DFT results

Calculations on K6Ag6BrF23 (Fmm2) with DFT-r2SCAN yield a volume per atom of 17.2 Å^3/atom.
Calculations on LaNbO₄ (#141) with DFT-r2SCAN yield a volume per atom of 16.5 Å^3/atom. As measured, LaNbO4 (C2/c) has a volume of 13.85 Å³/atom (diffraction).
With DFT-r2SCAN, we obtain for HfTi₂Zn₉ (#166) a volume per atom of 14.9 Å^3/atom.
With DFT-r2SCAN, we obtain for a disordered solid solution of AlₓMn₁₋ₓB₂ (x = 0.75) (#191) a volume per atom of 8.4 Å^3/atom.
Calculations on Hf3NbO (Pm-3m) with DFT-r2SCAN yield a volume per atom of 17.5 Å^3/atom.
Calculations on V₃N (#182) with PET-OMat-S (machine-learned potential) yield a volume per atom of 11.5 Å^3/atom.
Calculations on C12H12Se4 (C2/m) (at 4.5 GPa) with r²SCAN+D3(BJ) yield a volume per atom of 9.7 Å^3/atom.
With DFT-r2SCAN, we obtain for La₂Au₄Zn₃Ge (#115) a volume per atom of 20.7 Å^3/atom.